DFT results

AgLi (I41/amd), on the lattice of AgAl
functional: r²SCAN
near-Fermi-level density of states (DOS, window half-width ≈ 0.2 eV): 0.317 states/eV per atom
avg. Fermi velocity v_F: 9.097 10⁵ m/s

tetragonal Tl2Zn3Se2S2 (No. 115)
functional: HSE
theoretical minimum vertical gap between the valence and conduction bands: 1.82 eV

orthorhombic BeThN2 (No. 36)
functional: r2SCAN+rVV10
remark: without LO-TO splitting
highest Γ-point phonon frequency: 884 cm-1

enargite Cu3AsS4
functional: r2SCAN+rVV10
theoretical band gap: 0.2 eV
experiment: band gap = 1.24 eV

rhombohedral Cs2TlAsI6 (No. 148)
functional: r2SCAN+rVV10
atomic volume: 44 Å3/atom

TiTaW2 (P4mm)
functional: r²SCAN
single-crystal elastic constant C13: 160.9 GPa
single-crystal elastic constant C33: 270.0 GPa
single-crystal elastic constant C44: 65.60 GPa
free-carrier plasma energy averaged over all directions: 6.383 eV
unscreened plasma energy in the basal plane: 6.863 eV
c-axis Drude plasma frequency: 5.294 eV

trigonal MoCrS2Se2 (No. 156), -1.2% biaxial strain in the (0001) plane
functional: rev-vdW-DF2
remark: doubtful: the gap is so narrow that the bands may be inverted
electron band mass: 1.42 m0

orthorhombic NbMo (No. 67)
functional: GGA-PBEsol
minimum optical phonon frequency ω_min at the Γ point (imaginary modes negative): 107.8 cm-1
electron-phonon coupling strength λ: 0.338
mean free path of electrons at 300 K: 11.90 nm

monoclinic CsCrI3 (No. 15)
functional: r²SCAN
net spin moment: 0.0 μ_B/atom

LuVS4 (I41/amd), -1% uniaxial strain along [110]
functional: PET-OMat-S+D3(BJ) (machine-learned potential)
atomic volume: 22 Å3/atom

ilmenite NaSbO3 (R-3), (10-11) surface, 9.0 Å film
functional: r²SCAN
VBM depth below vacuum: 6.6 eV

cubic BaB6 (No. 221)
functional: GGA-PBE
compression modulus: 145 GPa

cubic MnRhIrSi (No. 216)
functional: r²SCAN
mass density: 11.82 g cm⁻³
energy of cohesion: 5.77 eV atom⁻¹
Fermi-level density of states: 0.228 per eV per atom

tetragonal LiBeP (No. 129)
functional: GGA-PBE
elastic shear modulus: 43 GPa
modulus of elasticity: 105 GPa

rhombohedral Zr2CN (No. 166)
functional: GGA-PBEsol
basal-plane ρλ: 10.45 10⁻¹⁶ Ω m²
ρλ along the c-axis: 10.39 10⁻¹⁶ Ω m²

RbTh2Se6 (Immm)
functional: r2SCAN+rVV10, from the optical spectrum
plasma frequency of the Drude term: 3.20 eV

Hf2NbCN2 (P3m1)
functional: r²SCAN
atomic volume: 12 Å3/atom

NaAgBr4 (P21/c)
functional: HSEsol
atomic volume: 30 Å3/atom

hexagonal LiZnSb (No. 186)
functional: r2SCANh
theoretical band gap: 1.2 eV

cubic CaBi (No. 225)
functional: r²SCAN
net spin moment: 0.0 μ_B/atom

rhombohedral Ba2NH (No. 166)
functional: G0W0 with the Bethe-Salpeter equation (from r2SCAN)
lowest direct excitonic transition energy from G₀W₀ and the Bethe–Salpeter equation: 1.88 eV
theoretical exciton binding energy included in the optical gap: 0.48 eV

orthorhombic BaPb2S3 (No. 59)
functional: r2SCAN+rVV10
net spin moment: 0.0 μ_B/atom

trigonal SnB2O3F2 (No. 157)
functional: r²SCAN
mass density: 4.46 g cm⁻³
signed distance to the hull of all other phases (positive above): -23 meV atom⁻¹
energy of cohesion: 5.76 eV atom⁻¹

Na3YCu2Se4 (P21/m)
functional: HSE
heat of formation: -1.2 eV atom⁻¹

hexagonal HfCl3 (No. 193)
functional: GGA-PBE
theoretical band gap: 0.0 eV

hexagonal ErGa2 (No. 191)
functional: r²SCAN
remark: 4f levels left out
theoretical band gap: 0.0 eV

tetragonal CuBe2GaS4 (No. 121)
functional: r²SCAN
remark: without LO-TO splitting
highest Γ-point phonon frequency: 558 cm-1

rhombohedral NaInSe2 (No. 166)
functional: optB88-vdW
electron band mass: 0.10 m0

tetragonal NaAlTe2 (No. 140)
functional: r2SCAN+rVV10
heat of formation: -0.8 eV atom⁻¹

orthorhombic ZrZn2Al2 (No. 65)
functional: r²SCAN
elastic shear modulus: 68.9 GPa
modulus of elasticity: 170 GPa

trigonal Al4As3Sb (No. 156)
functional: HSE
theoretical minimum vertical band gap: 1.201 eV

monoclinic LuAlCl6 (No. 15)
functional: r2SCAN+rVV10
mass density: 2.86 g cm⁻³
signed distance to the hull of all other phases (positive above): 51 meV atom⁻¹
energy of cohesion: 4.21 eV atom⁻¹